{"compound": "LaIrZn", "space_group": "P-6m2, no. 187", "system": "+0.8% axial strain in the [1-100] direction", "method": "rev-vdW-DF2", "average volume per atom [Å³ per atom]": 22.1}
{"compound": "Sr(OH)2", "space_group": "Pnma, no. 62", "system": "p-type carriers", "method": "r2SCAN+SOC", "Seebeck coefficient S at room temperature and doping concentration 1e+18 cm⁻³ [μV/K]": 717, "Seebeck coefficient S at room temperature and doping concentration 1e+19 cm⁻³ [μV/K]": 518, "Seebeck coefficient S at room temperature and doping concentration 1e+20 cm⁻³ [μV/K]": 320, "Seebeck coefficient S at room temperature and doping concentration 1e+21 cm⁻³ [μV/K]": 129}
{"compound": "MgAsS3", "space_group": "C2/m, no. 12", "method": "r2SCAN+rVV10", "average Mg Bader charge [e]": 1.69, "average As Bader charge [e]": 0.94, "average S Bader charge [e]": -0.88}
{"compound": "Hf3ZrAg2", "space_group": "P4mm", "method": "r²SCAN", "remark": "metallic, and in good metals electrons carry most of the heat", "bulk modulus divided by modulus of rigidity": 2.19, "compressional wave velocity [km/s]": 4.08, "speed of sound (transverse waves) [km/s]": 2.17, "Debye velocity [km/s]": 2.43, "Θ_D [K]": 263, "minimal lattice thermal conductivity (k_min) [W m-1 K-1]": 0.62}
{"compound": "InGaAl3P5", "space_group": "Cm, no. 8", "method": "GGA-PBEsol", "calculated widest gap in the density of states around E_F [eV]": 1.037, "calculated HOMO-LUMO energy gap ΔE_HL [eV]": 1.037}
{"compound": "Ga3AlPAs3", "space_group": "Pmm2, no. 25", "method": "DFT-LDA", "average volume per atom [Å³ per atom]": 21.7}
{"compound": "CsCeS2", "space_group": "P63/mmc", "method": "r2SCAN+rVV10", "E_f [eV per atom]": -2.13}
{"compound": "SnGe3Si6", "space_group": "I-4m2", "method": "optB88-vdW", "lowest optical-branch frequency at the BZ center (negative for an imaginary mode) [1/cm]": 63.45}
{"compound": "LaGdO3", "space_group": "Pnma, no. 62", "method": "r²SCAN", "total magnetic moment per atom [μ_B/atom]": 0.00}
{"compound": "MgHgTe2", "space_group": "F-43m, no. 216", "method": "r2SCAN+rVV10", "bulk modulus [GPa]": 41}
{"compound": "TaRh2B4", "space_group": "Immm, no. 71", "system": "+0.75% axial strain in the [001] direction", "method": "r²SCAN", "average volume per atom [Å³ per atom]": 9.5}
{"compound": "Ruddlesden–Popper SrDy2Al2O7", "method": "r²SCAN", "static ε_r": 23.0}
{"compound": "orthorhombic LaInO3", "system": "-1.5% axial strain in the [100] direction", "method": "r2SCAN+D4", "⟨ε_∞⟩": 4.472, "orientationally averaged refractive index in the long-wavelength limit": 2.115}
{"compound": "wurtzite AlN", "space_group": "P63mc", "system": "As on Al's site, in the growth that favours it most", "method": "r2SCAN with HSE06 band edges", "formation energy at the VBM for charge state -4 [eV]": 25.16}
{"compound": "TbAu2Al2", "space_group": "P4/nmm", "method": "r²SCAN", "remark": "metallic, and in good metals electrons carry most of the heat", "electronic contribution to the thermal conductivity at room temperature (Wiedemann–Franz law) [W m-1 K-1]": 40, "bulk modulus divided by modulus of rigidity": 2.85, "compressional wave velocity [km/s]": 4.02, "speed of sound (transverse waves) [km/s]": 1.96, "Debye velocity [km/s]": 2.21, "Θ_D [K]": 244, "minimal lattice thermal conductivity (k_min) [W m-1 K-1]": 0.61}
{"compound": "Cu2SbAs", "space_group": "Amm2, no. 38", "method": "r²SCAN", "single-crystal elastic constant C11 [GPa]": 138, "single-crystal elastic constant C12 [GPa]": 85.0, "single-crystal elastic constant C13 [GPa]": 37.1, "single-crystal elastic constant C22 [GPa]": 99.0, "single-crystal elastic constant C23 [GPa]": 64.2, "single-crystal elastic constant C33 [GPa]": 94.9}
{"compound": "La2NBi", "space_group": "P4/nmm, no. 129", "method": "r²SCAN", "unit-cell parameter a [angstrom]": 4.833, "unit-cell parameter c [angstrom]": 9.559, "crystal density [g/cm³]": 7.449, "mean distance to the closest neighbouring atom [angstrom]": 2.630, "minimum nearest-neighbour distance [angstrom]": 2.268, "observed": "a = 4.806, c = 9.483 Å"}
{"compound": "Ti2Mo", "space_group": "C2/m", "method": "r²SCAN", "Ti 3d projected DOS at the Fermi level (states/eV per Ti atom)": 1.03, "Mo 4d projected DOS at the Fermi level (states/eV per Mo atom)": 0.51}
{"compound": "NaCr(SeO4)2", "space_group": "C2/m, no. 12", "method": "r²SCAN", "E_f [eV per atom]": -1.27}
{"compound": "ScY2P", "space_group": "R-3m, no. 166", "method": "MACE-MPA-0 (machine-learned potential)", "lowest optical-branch frequency at the BZ center (negative for an imaginary mode) [1/cm]": 69.57}
{"compound": "KLa2Ga3GeAs4O2", "space_group": "P21/m, no. 11", "system": "temperature: 300", "method": "Boltzmann equation in the hybrid HSE06", "HSE06-BTE ⟨κ_l⟩ at room temperature [W m-1 K-1]": 5.03, "lattice thermal conductivity along the least conductive direction at room temperature (BTE, HSE06) [W m-1 K-1]": 2.13, "HSE06 Boltzmann-transport lattice thermal conductivity anisotropy (highest/lowest direction) at room temperature": 3.23, "mean relative phonon linewidth at room temperature (BTE, HSE06) [%]": 1.23, "coherence fraction κ_C/κ_L at room temperature (HSE06, BTE) [%]": 5.67}
{"compound": "Ca3CuIn3Ge2", "space_group": "P-62m", "method": "r²SCAN", "average volume per atom [Å³ per atom]": 22.9}
{"compound": "Y3AgC", "space_group": "Pnma", "method": "r²SCAN", "Drude plasma energy ħΩ_p [eV]": 1.82, "Fermi velocity v_F (rms) [×10⁵ m/s]": 2.26, "resistivity–mean free path product (ρλ) [×10⁻¹⁶ Ω m²]": 36.4, "lowest plasma frequency ω_p [eV]": 1.54, "highest plasma frequency ω_p in any direction [eV]": 2.28, "figure of merit ρλ along the optimal transport axis [×10⁻¹⁶ Ω m²]": 25.6}
{"compound": "LaAu2Ge2", "space_group": "P4/nmm, no. 129", "method": "r²SCAN", "V_zz at the La nucleus [×10²¹ V/m²]": 2.46, "asymmetry parameter of the electric field gradient at La": 0.05, "absolute value of the nuclear quadrupole coupling constant of lanthanum [MHz]": 12.3, "highest La NQR frequency [MHz]": 2.63}